crystal	space group	system	functional	result	experiment
TeS	P1	at 1 GPa	WC	theoretical smallest direct gap 0.549 eV	-
ScGaF6	R-3	-	DD-r2SCANH	theoretical smallest direct gap 12.73 eV	-
In2Ga3P4Sb	R3m	-	PBE0	theoretical smallest direct gap 0.990 eV	-
Ag3PS4	Pmn21	+4.5% shear strain between [001] and [010]	HSE06	theoretical smallest direct gap 2.286 eV; energy relative to the unstrained cell 1.739 meV/atom; shear stress 0.562 GPa	unstrained Ag3PS4 (Pmn21): band gap = 2.43 eV (powder, diffuse reflectance)